Calculated properties

* aluminum, +1.5% (001) biaxial strain, out-of-plane dimension fixed: r²SCAN room-temperature resistivity 2.4 micro-ohm cm; vs lab value: unstrained Al (Fm-3m): resistivity 2.8 μΩ cm (bulk value)
* AlFe4Mn2S8 (C2, No. 5): r²SCAN formation energy from the elements -0.76 eV atom⁻¹
* half-Heusler ScPdSb (F-43m): GGA-PBEsol computed E_g 0.29 eV; vs lab value: band gap 0.23 eV
* Al3Rh (P-6m2, No. 187): vdW-DF2 lowest ω_opt(Γ) (< 0 if imaginary) 83.99 cm^-1
* rocksaline WMgN2: r2SCAN+rVV10 mass per unit volume 10.19 g cm⁻³, decomposition energy (negative if stable) -225 meV/atom, cohesive energy 6.09 eV atom⁻¹
* WGeSi (I4mm, No. 107), arsenic atom occupying a germanium lattice site, 1 out of 9: GGA-PBEsol a-axis lattice constant 3.256 Å, length of lattice vector c 8.027 Å, doped-site bond distance d_avg, averaged over the 10 nearest neighbours 2.677 Å, relative change in volume per atom 0.276 %
* PoS2 (R-3m, No. 166): HSE computed E_g 1.19 eV
* Zn2Ba3S5 (P21/m, No. 11): r²SCAN volume per atom 26.4 A^3/atom